Task: estimate the DFT-LDA result for Heusler TiCo2Sn (Fm-3m) (remark: doubtful: it includes the strain energy of another functional's geometry).
Answer: formation energy per atom -0.39 eV/atom
Experimentally, it has a formation enthalpy of -154 kJ/mol (powder, 298 K, high-temperature direct synthesis calorimetry).

Q: What does r²SCAN give for rhombohedral NiPdF₆ (No. 148)?
A: The formation energy per atom is -1.79 eV/atom.